In experiments on PbTaSe2 (P-6m2), a = 3.44, c = 9.35 Å (diffraction). Within r2SCANh, PbTaSe<sub>2</sub> (space group #187) is found to have a lattice constant a of 3.456 Å and a lattice constant c of 9.402 Å.

In experiments on TlMnCl3 (Pm-3m), a = 5.02 Å (G0, cubic perovskite, 330 K). Within DFT-r2SCAN, cubic TlMnCl<sub>3</sub> is found to have a lattice constant a of 5.003 Å.

As measured, KLiSe (P4/nmm) has a = 4.517, c = 7.241 Å (Guinier X-ray powder diffraction). Within DFT-r2SCAN, KLiSe (space group #129) is found to have a lattice constant a of 4.494 Å, a lattice constant c of 7.215 Å, a density of 2.849 g/cm³ and a mean distance to the nearest neighbour of 2.868 Å.

Within DFT-r2SCAN, SnCd<sub>2</sub>S<sub>2</sub>Se (space group #107) ((110) in-plane biaxial strain of +0.75%) is found to have a lattice constant a of 4.013 Å, a lattice constant c of 17.04 Å, a density of 5.890 g/cm³, a mean distance to the nearest neighbour of 2.749 Å, a shortest distance from Sn to its first shell of neighbours of 2.724 Å and a longest distance from Sn to its first shell of neighbours of 3.072 Å.

Within DFT-r2SCAN, SnSi<sub>2</sub>Ge<sub>3</sub> (space group #8) ((001) in-plane biaxial strain of +1%) is found to have a lattice constant a of 13.57 Å, a lattice constant b of 4.092 Å, a lattice constant c of 5.716 Å, a density of 4.546 g/cm³, a mean distance to the nearest neighbour of 2.440 Å and a shortest distance from Sn to its first shell of neighbours of 2.605 Å.

In the lab, TiCrP (P-62m) shows a = 6.4, c = 3.29 Å (diffraction). Within DFT-r2SCAN, TiCrP (space group #189) is found to have a lattice constant a of 6.378 Å, a lattice constant c of 3.227 Å, a density of 5.734 g/cm³, a mean distance to the nearest neighbour of 2.395 Å, a shortest distance from Cr to its first shell of neighbours of 2.286 Å and a longest distance from Cr to its first shell of neighbours of 2.806 Å.

Ca-site Te in powellite (CaMoO<sub>4</sub>) (substitution level 1/8) was studied in DFT-r2SCAN, where its lattice constant a equals 5.226 Å, its lattice constant c equals 11.35 Å, its mean distance from the doped site to its 8 nearest neighbours equals 2.447 Å and its change in volume per atom equals -0.363 %.

Measurements on Cu3Sn (orthorhombic Cu3Ti type, Pmmn) find a density of 8.9 g/cm³. Cu3Sn (space group P63/mmc) was studied in DFT-r2SCAN, where its lattice constant a equals 5.542 Å, its lattice constant c equals 4.241 Å, its density equals 9.105 g/cm³, its mean distance to the nearest neighbour equals 2.612 Å and its mean distance from Sn to its 12 nearest neighbours equals 2.750 Å.

Ni substituting for Pd (next to 12 Cu) in Pd3Cu7 (space group P-1) (1 in 9) was studied in DFT-r2SCAN, where its lattice constant a equals 3.715 Å, its lattice constant b equals 5.172 Å, its lattice constant c equals 6.887 Å, its mean distance from the doped site to its 12 nearest neighbours equals 2.542 Å and its change in volume per atom equals -1.233 %.

O-site Se (site 2 of 3) in Sr<sub>2</sub>Hf<sub>3</sub>O<sub>8</sub> (space group #12) (substitution level 1/16) was studied in DFT-HSE06, where its lattice constant a equals 12.27 Å, its lattice constant b equals 6.626 Å, its lattice constant c equals 5.481 Å, its mean distance from the doped site to its 2 nearest neighbours equals 2.634 Å and its change in volume per atom equals 3.835 %.

Co5Pd2 (space group Immm) (no spin) was studied in DFT-PBEsol, where its lattice constant a equals 2.536 Å, its lattice constant b equals 3.382 Å, its lattice constant c equals 18.47 Å, its density equals 10.64 g/cm³ and its mean distance to the nearest neighbour equals 2.405 Å.

Ir5ZnAl4 (space group P4/mmm) was studied in DFT-r2SCAN, where its lattice constant a equals 2.991 Å, its lattice constant c equals 14.99 Å, its density equals 14.05 g/cm³, its mean distance to the nearest neighbour equals 2.567 Å and its shortest distance between two atoms equals 2.539 Å.

In experiments on Sc5Pb3 (P63/mcm), a = 8.467, c = 6.158 Å (diffraction). Within r2SCAN+D3, Sc<sub>5</sub>Pb<sub>3</sub> (space group #193) is found to have a lattice constant a of 8.462 Å and a lattice constant c of 6.136 Å.

Within r2SCAN+D3(BJ), V3S2 (space group I4/mmm) (at 3 GPa) is found to have a lattice constant a of 3.060 Å, a lattice constant c of 14.63 Å, a density of 5.260 g/cm³, a mean distance to the nearest neighbour of 2.376 Å, a shortest distance from S to its first shell of neighbours of 2.364 Å and a longest distance from S to its first shell of neighbours of 2.424 Å.

SrNiO<sub>3</sub> (space group #221) was studied in DFT-r2SCAN, where its lattice constant a equals 3.801 Å.

Mo2RuAl5 (space group P4/mmm) was studied in DFT-r2SCAN, where its lattice constant a equals 3.798 Å and its lattice constant c equals 8.199 Å.

Ti3MnFe2 (space group P4/mmm) was studied in DFT-r2SCAN, where its lattice constant a equals 2.949 Å, its lattice constant c equals 8.909 Å, its density equals 6.649 g/cm³, its mean distance to the nearest neighbour equals 2.555 Å, its shortest distance from Mn to its first shell of neighbours equals 2.574 Å and its longest distance from Mn to its first shell of neighbours equals 2.574 Å.

Ti<sub>2</sub>ZrMoS<sub>8</sub> (space group #10) was studied in rVV10, where its lattice constant a equals 6.030 Å, its lattice constant b equals 3.466 Å, its lattice constant c equals 11.56 Å, its density equals 3.708 g/cm³, its mean distance to the nearest neighbour equals 2.467 Å and its β of the conventional cell equals 90.17 °.

Within r2SCAN+rVV10, Cr2OSBr2 (space group Pmmn) (at 1 GPa) is found to have a lattice constant a of 3.368 Å, a lattice constant b of 4.435 Å, a lattice constant c of 15.70 Å, a density of 4.417 g/cm³ and a mean distance to the nearest neighbour of 2.276 Å.

Fe-site Au in full-Heusler FeCo<sub>2</sub>Ga (substitution level 1/8) was studied in DFT-PBEsol, where its lattice constant a equals 5.673 Å, its mean distance from the doped site to its 8 nearest neighbours equals 2.523 Å and its change in volume per atom equals 1.923 %.

Si3Ge2Sn (space group I-4m2) (at 2 GPa) was studied in DFT-r2SCAN, where its lattice constant a equals 3.984 Å, its lattice constant c equals 17.03 Å, its density equals 4.279 g/cm³, its mean distance to the nearest neighbour equals 2.417 Å, its shortest distance from Ge to its first shell of neighbours equals 2.398 Å and its longest distance from Ge to its first shell of neighbours equals 2.569 Å.

Experimentally, Ga2O3 (R-3c) has a = 4.979, c = 13.429 Å (α (corundum type), 297 K, X-ray diffraction) and a density of 6.4666 g/cm³ (α, corundum). Within DFT-r2SCAN, alpha-Ga<sub>2</sub>O<sub>3</sub> (space group #167) is found to have a lattice constant a of 4.998 Å, a lattice constant c of 13.47 Å, a density of 6.407 g/cm³, a mean distance to the nearest neighbour of 1.932 Å and a shortest distance between two atoms of 1.932 Å.

Experimentally, C12H12Br2Cl2CuN2 (P-1) has a = 6.095, b = 7.472, c = 9.565 Å (single crystal, 111 K, single-crystal X-ray diffraction, on the paper's own axes). Within HSE06+D3, C<sub>12</sub>H<sub>12</sub>Br<sub>2</sub>Cl<sub>2</sub>CuN<sub>2</sub> (space group #2) ((001) in-plane biaxial strain of +1.5%) is found to have a lattice constant a of 6.280 Å, a lattice constant b of 7.488 Å, a lattice constant c of 9.504 Å, a density of 2.050 g/cm³, a mean distance to the nearest neighbour of 1.293 Å and a shortest distance from H to its first shell of neighbours of 1.084 Å.

Within DFT-HSE06, LiScSn2O6 (space group R3) (-2.4% uniaxial strain along [0001]) is found to have a lattice constant a of 5.325 Å, a lattice constant c of 13.79 Å, a density of 5.671 g/cm³, a mean distance to the nearest neighbour of 2.033 Å, a shortest distance from Li to its first shell of neighbours of 2.069 Å and a longest distance from Li to its first shell of neighbours of 2.069 Å.

MgAg2TeSe4 (space group Imma) was studied in DFT-r2SCAN, where its lattice constant a equals 7.919 Å, its lattice constant b equals 8.025 Å, its lattice constant c equals 11.27 Å, its density equals 6.338 g/cm³, its mean distance to the nearest neighbour equals 2.783 Å and its shortest distance from Se to its first shell of neighbours equals 2.749 Å.

Within DFT-PBEsol, TiMnRuAl (space group F-43m) (spins parallel) is found to have a lattice constant a of 5.971 Å, a density of 7.205 g/cm³ and a mean distance to the nearest neighbour of 2.585 Å.

Within r2SCAN+rVV10, Cr substituting for Sn (site 1 of 2) in ZrSn3Se8 (space group P-1) (1 in 6) is found to have a lattice constant a of 3.800 Å, a lattice constant b of 6.642 Å, a lattice constant c of 12.55 Å, a mean distance from the doped site to its 6 nearest neighbours of 2.563 Å and a change in volume per atom of -3.676 %.

Measurements on Ba2SnO4 (I4/mmm) find a density of 6.4 g/cm³ (nanostructure, experimental, nanocrystalline powder, hydrostatic in toluene). Measurements on unstrained Ba2SnO4 (I4/mmm) find a = 4.146, c = 13.29 Å (powder X-ray diffraction). Ruddlesden-Popper Ba<sub>2</sub>SnO<sub>4</sub> ((001) in-plane biaxial strain of -0.8%) was studied in DFT-r2SCAN, where its lattice constant a equals 4.125 Å, its lattice constant c equals 13.39 Å, its density equals 6.665 g/cm³, its mean distance to the nearest neighbour equals 2.236 Å, its shortest distance from O to its first shell of neighbours equals 2.063 Å and its longest distance from O to its first shell of neighbours equals 2.076 Å.

Within DFT-PBEsol, KLaZr<sub>2</sub>O<sub>6</sub> (space group #38) is found to have a lattice constant a of 8.306 Å, a lattice constant b of 5.790 Å, a lattice constant c of 5.836 Å, a density of 5.401 g/cm³ and a mean distance to the nearest neighbour of 2.180 Å.

Within DFT-PBEsol, Al<sub>2</sub>PSb (space group #160) is found to have a lattice constant a of 4.103 Å, a lattice constant c of 40.39 Å, a density of 3.498 g/cm³, a mean distance to the nearest neighbour of 2.463 Å, a shortest distance from P to its first shell of neighbours of 2.369 Å and a longest distance from P to its first shell of neighbours of 2.465 Å.

In experiments on ScPt (Pm-3m), a = 3.27 Å (CsCl type). B2 ScPt (space group #221) was studied in rVV10, where its lattice constant a equals 3.323 Å.

InGaBi<sub>2</sub> (space group #12) was studied in DFT-r2SCAN, where its lattice constant a equals 6.964 Å, its lattice constant b equals 5.425 Å, its lattice constant c equals 12.05 Å, its density equals 8.793 g/cm³, its mean distance to the nearest neighbour equals 2.890 Å and its β of the conventional cell equals 92.13 °.